First-principles data

MoP (space group P-6m2) (-1.5% uniaxial strain along [1-100]) was studied in LDA, where its cell volume per atom equals 13.9 Å³/atom. Experimentally, unstrained MoP (P-6m2) has a volume of 14.35 Å³/atom (diffraction). Within PET-OMat-S (machine-learned potential), trigonal Al2InN3 (space group P-3m1) is found to have a cell volume per atom of 9.9 Å³/atom. Within LDA, CsCl-type cobalt aluminide (at 6 GPa) is found to have a cell volume per atom of 10.5 Å³/atom. Within GGA-PBE, trigonal rubidium hexafluorohafnate (Rb2HfF6) (space group P-3m1) is found to have a cell volume per atom of 18.6 Å³/atom. In experiments on Rb2HfF6 (P-3m1), the volume is 17.43 Å³/atom (diffraction). Within PET-MAD-S 1.6+D3(BJ) (machine-learned potential), B2NP (space group P-4m2) is found to have a cell volume per atom of 8.5 Å³/atom. Within MEAM (force field), alpha-titanium (at 3 GPa) is found to have a cell volume per atom of 16.9 Å³/atom. As measured, Ti (P63/mmc) at ambient pressure has a volume of 17.64 Å³/atom (diffraction). rhombohedral Cr2K2O8Pb (space group R-3m) was studied in r²SCAN, where its cell volume per atom equals 15.0 Å³/atom. Within r²SCAN, orthorhombic F2Nb2O6Zr (space group Cmm2) is found to have a cell volume per atom of 15.2 Å³/atom. Au2PdSn (space group Pmmn) was studied in r²SCAN, where its cell volume per atom equals 17.8 Å³/atom. L12 Cu3Pt ((111) in-plane biaxial strain of -0.75%) was studied in MEAM (force field), where its cell volume per atom equals 12.6 Å³/atom. orthorhombic BaSb2Zn2 (space group Pnma) was studied in HSEsol, where its cell volume per atom equals 26.9 Å³/atom. Within rev-vdW-DF2, monoclinic GeO6SiW (space group P2) (at 6 GPa) is found to have a cell volume per atom of 14.2 Å³/atom. Within GGA-PBEsol, tetragonal ordered Ge0.5Si0.5C (space group P-4m2) is found to have a cell volume per atom of 11.1 Å³/atom. hexagonal Al2Pt3Sr (space group P6/mmm) was studied in r²SCAN, where its cell volume per atom equals 18.2 Å³/atom. Experiment gives it a volume of 18.02 Å³/atom (293 K, diffraction). ThAl (space group Cmcm) was studied in r²SCAN, where its cell volume per atom equals 27.0 Å³/atom. orthorhombic O5Si2Zn (space group Cccm) was studied in r²SCAN, where its cell volume per atom equals 14.5 Å³/atom. cubic thallium hexafluorosilicate (Tl2SiF6) (space group Fm-3m) was studied in SCAN, where its cell volume per atom equals 16.8 Å³/atom. triclinic F2FeLiO4S (space group P-1) was studied in r²SCAN+U, where its cell volume per atom equals 12.7 Å³/atom. monoclinic Mg2Ru5SbSn2 (space group C2/m) was studied in r²SCAN, where its cell volume per atom equals 15.7 Å³/atom. Zr2TeBr6 (space group C2/m) was studied in r²SCAN+rVV10, where its cell volume per atom equals 32.2 Å³/atom. InBSb2 (space group P-4m2) was studied in PET-OMAD-S (machine-learned potential), where its cell volume per atom equals 25.2 Å³/atom. Within CHGNet 0.3.0 (machine-learned potential), α-N2SZr2 ((0001) in-plane biaxial strain of -1.5%) is found to have a cell volume per atom of 14.8 Å³/atom. Experiment gives unstrained N2SZr2 (P-3m1) a volume of 14.43 Å³/atom (diffraction). rhombohedral O9Po3W (space group R-3) was studied in r²SCAN, where its cell volume per atom equals 14.0 Å³/atom. Within GGA-PBEsol, zinc-blende boron phosphide (space group F-43m) (uniaxially strained by -1% along [111]) is found to have a cell volume per atom of 11.5 Å³/atom. As measured, unstrained BP (F-43m) has a volume of 11.77 Å³/atom (diffraction). Within SCAN, tetragonal potassium tetrabromopalladate(II) (K2PdBr4) (space group P4/mmm) is found to have a cell volume per atom of 33.4 Å³/atom. Measurements on it find a volume of 33.79 Å³/atom (diffraction). Within GGA-PBEsol, ScMgPtIn (space group F-43m) is found to have a cell volume per atom of 17.9 Å³/atom. Within r²SCAN, tetragonal Be2CoW (space group P4mm) is found to have a cell volume per atom of 10.4 Å³/atom. B3 zinc oxide (at 15 GPa) was studied in RPBE, where its cell volume per atom equals 11.6 Å³/atom. Experimentally, ZnO (P63mc) at ambient pressure has a volume of 11.80 Å³/atom (diffraction). Within rev-vdW-DF2, rock-salt lead telluride is found to have a cell volume per atom of 35.7 Å³/atom. As measured, it has a volume of 33.60 Å³/atom (diffraction). Within r²SCAN, monoclinic barium carbonate (space group P21/m) is found to have a cell volume per atom of 15.7 Å³/atom. In experiments on BaCO3 (Pnma), the volume is 15.23 Å³/atom (298 K, diffraction). Within PET-OMAD-S (machine-learned potential), L12 ScPd3 (space group Pm-3m) is found to have a cell volume per atom of 15.4 Å³/atom. When ScPd3 (Pm-3m) is measured, the volume is 15.79 Å³/atom (diffraction). Within PET-OMat-S (machine-learned potential), zinc-blende Si0.5Ge0.5 (space group F-43m) is found to have a cell volume per atom of 22.0 Å³/atom.